Computed values

* non-crystalline AlTaHfOx (Al:Ta:Hf = 37:35:28): r2SCAN+rVV10 (remark: a learned potential made the glass) electronic dielectric constant εel 3.86, static dielectric constant (electronic + ionic) 14.6
* Bi₂Sn₂Te₅ (P3̄m1): r2SCAN+rVV10 surface energy weighted by Wulff facet area fractions 0.29 J/m2, Wulff area fraction of the main facet family 46 %, flatness of the minimum-surface-energy crystal shape 2.68, particle elongation (Gibbs–Wulff construction) 1, sphericity of the Wulff shape 0.79, E_f of a 5 nm nanoparticle -0.161 eV atom⁻¹
* film of platinum monogermanide (011) on Nb₃Se₄ (112̄0): r2SCAN+rVV10 work of separation (WoS) 0.86 J/m2, shortest distance across the interface 2.48 Å, contact potential Vc 0.15 eV
* YNbRh2Bi2 (Pmn21): HSE optical permittivity ε_opt 17.8, refraction index 4.21, birefringence 0.026, reflectivity below the band gap 0.380, electronic polarisability 27.1 Å³ per formula unit
* LaPdPtGa (P6̄m2): r²SCAN unscreened Drude ħω_p 4.64 eV, minimum unscreened plasma energy over polarizations 3.54 eV, lowest-energy plasmon 12.18 eV, negative of the ratio of the real to the imaginary part of the permittivity at 633 nm 0.35, αs (opaque sample) 40 %, fraction of daylight transmitted by a 10-nm-thick film 43 %
* alpha-BiSeO₃Cl, Sb atom occupying a Se lattice site, 1 in 4: r2SCAN+D3(BJ) (remark: doubtful: it includes the strain energy of another functional's geometry) substitutional energy -0.1 eV
* amorphous boron-carbon-nitrogen (30 at.% B, 65 at.% C and 5 at.% N, 2.657 g/cm3): r2SCAN+rVV10 (remark: a learned potential made the glass) E 374 GPa, average number of nearest neighbors per atom 3.56, mean bond distance 1.535 Å, ΔE_form 0.361 eV atom⁻¹, pressure 8.9 GPa
* AuPb3 on ZnO(0001): r2SCAN with HSE06 band edges (remark: this method failed its lab check) electron barrier height -0.43 eV, hole barrier height 2.93 eV
* Pt₂PdSi (Cmcm): r²SCAN bandwidth of hyperbolic dispersion 0.00 eV, average interband contribution to Im(ε) in the 800–2500 nm range 31
* CH₃Cl (Cmc2₁), at 1.5 GPa: r2SCAN+D3(BJ) V/N 10 Å3/atom
* B1 zinc monoxide, -1% uniaxial strain along [001]: r²SCAN (remark: without LO-TO splitting) highest-frequency Γ mode without LO–TO splitting 275 1/cm [lab value: ZnO (P63mc): highest zone-centre phonon = 552 cm⁻¹ (the silent B1 mode, at 10 K, by inelastic neutron scattering, on a single crystal)]
* Ni₂ZrRuCl₁₂ (P312): r2SCAN+U+rVV10 V/N 23 Å3/atom
* MgAg₈Ga₆ (R3̄): r²SCAN plasma energy ħω_p 5.31 eV, r.m.s. Fermi speed 8.00 ×10⁵ m/s, interconnect figure of merit ρλ 14.7 ×10⁻¹⁶ Ω m², lowest plasma frequency ωp 5.11 eV, Drude plasma energy (maximum over directions) 5.41 eV, ρλ along the most favorable axis 14.3 ×10⁻¹⁶ Ω m²
* Sc3MgN (Pm-3m): r²SCAN (remark: without LO-TO splitting) highest-frequency Γ mode without LO–TO splitting 396 1/cm
* LaIrSbO₆(112̄0) slab (P312), 7.9 Å film: r²SCAN work function 5.3 eV
* TiNbMo6 (P4/mmm): GGA-PBEsol DOS within ~0.2 eV of EF 0.603 states/eV per atom, G_Hill 99.74 GPa, VRH Young's modulus 263.8 GPa, elastic stiffness coefficient c11 372.1 GPa, elastic stiffness coefficient c12 210.7 GPa, elastic stiffness coefficient c13 157.1 GPa
* Gd₃OsAl₃Ge₂ (P6̄2m): r²SCAN Js 1.37 T, spin polarization at EF -15 %
* Zr₄ReZn₃ (P4/mmm): r²SCAN N(EF) 0.40 per eV per atom
* ZrPd₆Zn (P4/mmm): r2SCAN, from the Fermi surface average plasma frequency 3.94 eV
* TiAu₂Zn₃ (C2/m): r²SCAN calculated band gap Eg 0.0 eV
* Y₆FeAl₂ (P6̄2m): r²SCAN real part ε1 of the complex permittivity for 633 nm light -1.5, Im(ε) at 633 nm 12
* Rb₅Zr₄F₂₁ (P2₁): r²SCAN V/N 17 Å3/atom [lab value: volume = 16.77 Å³/atom (diffraction)]
* C₁₄H₈N₂S₂ (P2₁/c): r2SCAN+rVV10 incompressibility 14 GPa
* WVC (P3̄m1): PET-MAD-S 1.6 (machine-learned potential) V/N 12 Å3/atom